Computed values

Crystal & Symmetry & System & Method & Remark & Result & experiment \\
\hline
NiO(100) [Fm-3m]/LaAsTe(001) [Pnma] & - & - & r²SCAN+rVV10 & - & ideal work of separation (W$_{sep}$) 0.914 J m⁻²; minimum interfacial distance 2.47 Å; interfacial dipole energy -0.345 eV & - \\
BiSc$_{3}$S$_{6}$ & P2$_{1}$/m, monoclinic & 600 K & DFT-r2SCAN & - & κ$_{L}$,a 0.69 W/(m·K); lattice thermal conductivity along the b axis 1.4 W/(m·K); c-axis lattice thermal conductivity 0.95 W/(m·K) & - \\
CsU$_{2}$O$_{6}$ & Imma, orthorhombic & - & r²SCAN+U & - & volume per atom 19.6 Å3/atom & CsU2O6 (R-3): volume 18.29 Å³/atom (diffraction) \\
Tl(NO$_{3}$)$_{2}$ & P1, triclinic & - & DFT-r2SCAN & - & average Bader volume of Tl 23.8 Å³; average Bader volume of N 5.7 Å³; average Bader volume of O 15.4 Å³ & - \\
Ti$_{3}$NbMn & C2/m, monoclinic & - & DFT-r2SCAN & metallic, and in good metals electrons carry most of the heat & Pugh's ductility index (B/G) 2.91; longitudinal acoustic velocity 5.86 km/s; S-wave velocity V$_{S}$ 2.85 km/s; v$_{m}$ 3.20 km/s; θ$_{Debye}$ 380 K; minimum lattice thermal conductivity 1.0 W/(m·K) & - \\
zinc-blende gallium monophosphide & - & S$_\text{P}$ center & DFT-HSE06 & shallow levels aren't counted & only stable charge state 1 e & - \\
La2Ir4AlGe3 & P-4m2 & - & DFT-r2SCAN & - & enthalpy of formation -0.90 eV atom⁻¹ & - \\
orthorhombic BaCu$_{2}$Se$_{2}$ & - & V$_\text{Se}$ center, 4c position, (x, y, z) = (0.34, 0.25, 0.46), growth chemical potentials minimizing the defect's E$_{form}$ & r²SCAN with HSE06 band edges & - & defect formation energy ΔH$_{D}$,q (q = +2, E$_{F}$ = E$_{V}$) 1.92 eV; defect formation energy ΔH$_{D}$,q (q = +1, E$_{F}$ = E$_{V}$) 2.70 eV; defect formation energy ΔH$_{D}$,q (q = 0, E$_{F}$ = E$_{V}$) 2.62 eV; defect formation energy ΔH$_{D}$,q (q = -1, E$_{F}$ = E$_{V}$) 4.02 eV; defect formation energy ΔH$_{D}$,q (q = -2, E$_{F}$ = E$_{V}$) 5.68 eV & - \\
AcMg$_{4}$Ga$_{2}$ & Cmmm, orthorhombic & - & DFT-r2SCAN & - & shear modulus G 34 GPa; Young modulus 84 GPa & - \\
ZnMn$_{2}$TiO$_{6}$ & R3, rhombohedral & biaxial ε$_{∥}$ = +0.75%, (0001) plane & r²SCAN+rVV10 & - & net magnetic moment μ 0.20 Bohr magnetons per atom & - \\
Li$_{2}$GeF$_{6}$ (lithium hexafluorogermanate) & P321, trigonal & - & DFT-r2SCAN & - & Pugh's ductility index (B/G) 1.77; longitudinal acoustic velocity 4.93 km/s; S-wave velocity V$_{S}$ 2.80 km/s; v$_{m}$ 3.12 km/s; θ$_{Debye}$ 427 K; minimum lattice thermal conductivity 1.2 W/(m·K) & - \\
CaB$_{2}$HfO$_{6}$ & R-3c, rhombohedral & biaxial ε$_{∥}$ = -3.6%, (0001) plane & DFT-PBEsol & without LO-TO splitting & highest phonon wavenumber at q = 0 (without LO–TO splitting) 1278 cm^-1 & - \\
CoPt$_{6}$Cu & Fm-3m, cubic & - & DFT-r2SCAN & - & imaginary part of the interband dielectric function at 3 eV 12; imaginary part of the interband dielectric function at 5 eV 4.9 & - \\
KGdTe$_{2}$ & R-3m, rhombohedral & -0.8% uniaxial strain parallel to [0001] & PET-OMat-S (machine-learned potential) & - & lowest optical phonon frequency at Γ (imaginary shown as negative) 83.14 cm^-1 & - \\
Ba$_{3}$Sc$_{2}$NpO$_{9}$ & P-3m1, trigonal & - & r²SCAN+U & - & net magnetic moment μ 0.07 Bohr magnetons per atom & - \\
Ni$_{5}$CuGa$_{4}$ & P4/mmm, tetragonal & biaxial ε$_{∥}$ = -1.6%, (001) plane & PET-OMAD-S (machine-learned potential) & - & volume per atom 11.6 Å3/atom & - \\
CdInAsTe & R3m, rhombohedral & - & DFT-HSE06 & - & calculated minimum direct energy gap 0.38 eV; bandgap calculated with spin–orbit coupling (SOC) 0.13 eV & - \\
Sr$_{6}$Mn$_{5}$O$_{15}$ & R32, rhombohedral & - & r²SCAN+U & - & Pugh's ductility index (B/G) 2.02; longitudinal acoustic velocity 5.97 km/s; S-wave velocity V$_{S}$ 3.26 km/s; v$_{m}$ 3.64 km/s; θ$_{Debye}$ 462 K; minimum lattice thermal conductivity 1.3 W/(m·K) & - \\
dolomite-type barium titanium borate & - & F$_\text{O}$ center & r²SCAN with HSE06 band edges & further charges may be stable; The perfect crystal gains by a distortion that a defect or a carrier set off in another calculation, so it is probably unstable at 0 K, and these numbers are for the undistorted form & ε(0/1+) − E$_{v}$ 3.23 eV; E$_{c}$ − ε(0/1+) 1.01 eV & - \\
SrGa$_{2}$S$_{4}$ (strontium gallium sulfide) & Cccm, orthorhombic & electron carriers & HSE06 with spin–orbit coupling & - & Seebeck coefficient α for a doping density of 1e+18/cm³ at 900 K -606 μV K⁻¹; Seebeck coefficient α for a doping density of 1e+19/cm³ at 900 K -410 μV K⁻¹; Seebeck coefficient α for a doping density of 1e+20/cm³ at 900 K -228 μV K⁻¹; Seebeck coefficient α for a doping density of 1e+21/cm³ at 900 K -85 μV K⁻¹ & - \\
Ca4Sn3O10 & I4/mmm & - & DFT-r2SCAN & - & hole eff. mass (directional harmonic avg.) 1.199 m₀ & - \\
Y$_{3}$GaSi$_{3}$ (100) & Imm2, orthorhombic & t$_{film}$ = 9.7 Å & DFT-HSE06 & - & density of states within about 0.2 eV of the Fermi energy 0.498 states/eV per atom & - \\
Cu4SnP10 & R3m & - & DFT-r2SCAN & - & shear modulus G 58.9 GPa; Young modulus 136 GPa; ν 0.16; theoretical density 4.18 g/cm³; K 65.9 GPa; universal elastic anisotropy index 0.56 & - \\
Hg2BeTe3 & Cmc21 & interstitial O & r²SCAN+rVV10 & - & O binding energy (one added atom) 1.60 eV; V(host + one O atom) − V(host) 15.5 Å³; ΔM$_{tot}$ of the cell on adding one O atom 0.00 Bohr magnetons & - \\